First-principles data

K₂ZnGe₂O₆ in C222₁
functional: r²SCAN
computed Eg (direct): 3.60 eV

SrRh₂Sb₂ in I4/mmm
functional: r²SCAN
CIE L*: 73
colour parameter a*: 1
CIELAB yellow-blue coordinate b*: 6
C*ab: 6

GeS(001)/Si(100) interface
functional: r2SCAN+rVV10 with HSE06 band edges
ΔEv (GeS relative to Si): 0.19 eV
ΔEc (GeS relative to Si): 0.76 eV

NaAgVBr₆ in C2
functional: r2SCAN+U+rVV10
energy above hull (E_hull): 44 meV/atom
ρ: 4.39 g/cm3

LuMoO₄ in P2/c
functional: r²SCAN
net magnetization: 0.0 μB per atom

MgZr₃Ti₂ in P4/mmm, V_Ti[0], calculated in a cell of 24 atoms
functional: r²SCAN
mean radial shift ⟨Δr⟩ of the defect's first neighbours (negative if inward): -0.154 angstrom
greatest distance moved by any host atom: 2.297 angstrom

Pt6CdAl in P4/mmm
functional: PBEsol
remark: without LO-TO splitting
ω_max(Γ): 254 cm^-1

FePtNi₄ in C2/m
functional: EAM (force field)
bulk elastic modulus: 188 GPa

Cu₂CoF₈ in P1̄
functional: HSE06
computed band gap Eg: 0.8 eV

Sc₂ZrAgN in P4/mmm
functional: r²SCAN
E_f: -0.9 eV per atom

TaₓNb₁₋ₓON (x = 0.75) in P2₁/c, randomly substituted solid solution
functional: HSE06
computed band gap Eg: 3.0 eV

HfTiFe₄ in F4̄3m, double counting: fixed, bands: r2scan, kelvin: 600
functional: r2SCAN+DMFT at 600 K with a fixed double counting
spectral weight on magnetic ions normalised to the total at the poorer edge of the DMFT energy gap, assigned 0 if there is no gap or a broad band sets it: 0.00 %

W₉C in I4/mmm
functional: r²SCAN
net magnetization: 0.0 μB per atom

La₃NiSn in P6₃/mmc
functional: r²SCAN
E_f: -0.5 eV per atom

clinopyroxene LiCrGe₂O₆ in P2₁/c
functional: r2SCAN0
computed Eg (direct): 6.39 eV

Na₂Si₂O₅ in Pna2₁
functional: r²SCAN
V/N: 13 Å^3/atom
experiment: volume = 13.07 Å³/atom (diffraction)

SnGe2Si6C in Cm
functional: PET-MAD-S 1.6 (machine-learned potential)
E_f: 0.2 eV per atom

SiTe in C2, ultrathin sheet, 1L nanosheet
functional: HSE06+D3
mean NN distance: 2.450 angstrom
distance between the outermost atomic planes: 3.946 angstrom
cell length a: 4.083 angstrom
unit-cell edge length b: 8.651 angstrom

BaYAuSeS₂ in Cmcm
functional: r2SCAN+rVV10
CBM effective mass: 0.97 m0

Al₃GaS₄Te₂ in Cm
functional: PET-OMAD-S (machine-learned potential)
transverse acoustic velocity vT in polycrystalline form: 2.401 km s⁻¹
Debye temperature from elastic constants: 270.4 K

BiTeI in P2₁/m, Mn_Bi, in equilibrium with the competing phases the host would decompose into
functional: r2SCAN+rVV10 with HSE06 band edges
formation energy E_f of the defect with charge -1 for a Fermi level at the top of the valence band: 1.42 eV

K₂IrAgH₆ in P3̄m1
functional: r²SCAN
energy separation between the two highest valence bands: 0.00 eV

Ru₅Ir₄ in I4/mmm
functional: r²SCAN
shear modulus G: 239 GPa
elastic modulus: 586 GPa

La₂YGa in Cmcm
functional: r²SCAN
plasma energy ħω_p: 2.38 eV
√⟨v_F²⟩: 2.78 ×10⁵ m/s
ρ·λ: 26.2 ×10⁻¹⁶ Ω m²
minimum plasma frequency: 1.77 eV
largest principal plasma frequency: 2.75 eV
ρλ product along the best axis: 20.6 ×10⁻¹⁶ Ω m²